Calculated properties

compound & space group & system & method & remark & result & measured \\
\hline
a-Hf$_{0.86}$Y$_{0.14}$O$_{1.93}$ & - & - & r2SCAN with HSE06's shift & a learned potential made the glass & theoretical Tauc gap 5.369 eV; refractive index at 633 nm 2.100 & - \\
NbIr$_5$ & Cmmm, #65 & - & DFT-r2SCAN & - & ΔE$_f$ -0.42 eV per atom & - \\
Y$_5$InGa$_2$ & I4/mcm, #140 & - & DFT-r2SCAN & - & 11 component of the elastic stiffness tensor in Voigt notation 112 GPa; 12 component of the elastic stiffness tensor in Voigt notation 29.2 GPa; 13 component of the elastic stiffness tensor in Voigt notation 44.8 GPa; 33 component of the elastic stiffness tensor in Voigt notation 81.9 GPa; 44 component of the elastic stiffness tensor in Voigt notation 50.0 GPa; 66 component of the elastic stiffness tensor in Voigt notation 41.4 GPa & - \\
Zr$_4$Se$_7$S & Cm, #8 & - & rVV10 & - & cell volume per atom 26.1 A^3/atom & - \\
RbCdRhCl$_6$ & P312, #149 & - & r2SCAN+rVV10 & - & nearest-neighbour bond length d(Rh–Cl) 2.35 Å; nearest-neighbour bond length d(Cd–Cl) 2.62 Å; nearest-neighbour bond length d(Rb–Cl) 3.23 Å & - \\
cubic cesium calcium chloride & - & - & LAK & - & unit cell dimension a 5.397 Å & a = 5.399 Å (cubic perovskite, 260 K, neutron powder diffraction) \\
Zr$_2$SSe$_2$Te & Cm, #8 & - & HSE06+D3(BJ) & - & ΔE$_f$ -1.48 eV per atom & - \\
Yb$_3$Sn$_5$ & Cmcm, #63 & - & DFT-r2SCAN & - & hyperbolic bandwidth 0.00 eV; average interband contribution to Im(ε) in the 800–2500 nm range 49 & - \\
Hf$_4$PtAg & P4/mmm, #123 & - & DFT-HSE06 & - & bulk modulus B$_0$ 133 GPa & - \\
NaTl$_2$MoCl$_6$ & R$\bar{3}$m, #166 & - & r2SCAN+U+rVV10 & - & net spin moment 0.00 μ_B/atom & - \\
Zn$_2$MnAl$_3$S$_8$ & R$\bar{3}$m, #166 & - & r2SCAN with spin–orbit coupling & - & MAE per unit volume 0.0059 MJ/m³; magnetic anisotropy ΔE 0.0094 meV per magnetic atom; net spin magnetization 0.18 T & - \\
Ag2MnSnS4 & I-4 & - & revPBE0 & - & theoretical largest gap near E$_F$ 2.645 eV; theoretical E$_{LUMO}$ − E$_{HOMO}$ 2.645 eV; largest on-site spin moment 4.500 μB & Ag2MnSnS4 (monoclinic): band gap = 2.0 eV \\
largely disordered Au$_3$Al on Al$_2$O$_3$, interfacial oxygen 4.5 nm⁻² & - & - & DFT-r2SCAN & a learned potential made the glass & metal work function after separation from the dielectric 5.641 eV & - \\
Zn$_2$AlO$_2$N & Cmc2$_1$, #36 & point defect Tm$_{Zn}$ & r2SCAN with HSE06 band edges & 4f levels left out & (1+/0) defect level above the top of the valence band 3.26 eV; (1+/0) defect level below the bottom of the conduction band 0.05 eV & - \\
Ba(SCN)Cl & P21/m & holes & r2SCAN with spin–orbit coupling & - & S at carrier concentration 1e+18 cm⁻³ and T = 900 K 816 μV/K; S at carrier concentration 1e+19 cm⁻³ and T = 900 K 618 μV/K; S at carrier concentration 1e+20 cm⁻³ and T = 900 K 420 μV/K; S at carrier concentration 1e+21 cm⁻³ and T = 900 K 222 μV/K & - \\
Ba$_2$Au$_3$ZnGa$_4$ & P$\bar{4}$m2, #115 & - & DFT-r2SCAN & - & average atomic basin volume of barium from Bader analysis 25.6 Å^3; average atomic basin volume of gold from Bader analysis 27.5 Å^3; average atomic basin volume of zinc from Bader analysis 19.0 Å^3; average atomic basin volume of gallium from Bader analysis 18.4 Å^3 & - \\
Nb$_{12}$Zn$_3$Al & Pmmm, #47 & - & DFT-r2SCAN & - & closest Nb–Nb contact distance 2.55 Å; nearest-neighbour bond length d(Nb–Zn) 2.87 Å; nearest-neighbour bond length d(Nb–Al) 2.88 Å & - \\
La$_2$ReO$_5$ & I4/m, #87 & - & r2SCAN with spin–orbit coupling & The undoped crystal's own electrons and holes change the coefficient by 10 μV/K or more up to 10¹⁹ per cm³ at 900 K, and the second set's often at heavier doping and lower temperature too. Those values hang on the gap, and on giving electrons and holes the same relaxation time. r2SCAN usually makes a gap too narrow. HSE06 gives these bands a gap of 1.98 eV & intrinsic Seebeck coefficient at 600 K 292 μV/K; intrinsic Seebeck coefficient at 900 K 279 μV/K & - \\
KLiPu2S4 & Cmcm & - & r2SCAN shifted to the HSE06 gap & - & refractive index at 589 nm for light polarized along a 2.48; refractive index at 589 nm for light polarized along b 2.36; n$_c$(589 nm) 2.48 & - \\
a-O$_{0.6667}$Si$_{0.3333}$ & - & point defect N$_{O}$, mean over sites & DFT-r2SCAN & the same calculation in HSE06 failed its lab check; a learned potential made the glass & (1+/0) defect level above the top of the valence band 0.34 eV; (0/1-) defect level above the top of the valence band 2.98 eV & - \\
BaNi2Bi2 & I4/mmm & - & DFT-r2SCAN & - & L* 68; colour parameter a* 4; CIELAB yellow-blue coordinate b* 6; chroma (C*$_{ab}$) 8 & - \\
C$_{11}$H$_{11}$NOS$_2$ & P$\bar{1}$, #2 & - & r2SCAN+rVV10 & - & modulus of the nitrogen nuclear quadrupole coupling e²Qq/h 2.29 MHz; highest N NQR frequency 2.03 MHz & - \\
BaMn$_2$CmO$_6$ & P4/mmm, #123 & - & r2SCAN+U, harmonic & - & lowest q = 0 optical phonon wavenumber at the r2SCAN+U level (negative for an unstable mode) 12 cm⁻¹; max. phonon frequency at q = 0 (r2SCAN+U, without NAC) 605 cm⁻¹; lowest phonon frequency at cell-doubling wave vectors (r2SCAN+U, negative if imaginary) -118 cm⁻¹; r2SCAN+U most negative phonon frequency (0 if no imaginary modes) -118 cm⁻¹; maximum phonon frequency (r2SCAN+U) 609 cm⁻¹ & - \\
Rb$_3$Bi$_2$PuS$_6$ & C2/m, #12 & - & r2SCAN+rVV10 & - & formation energy relative to the convex hull 0.0 meV per atom; cohesive energy per atom 3.76 eV per atom; volumetric mass density 5.41 g/cm³; formation energy with SOC -1.212 eV per atom & - \\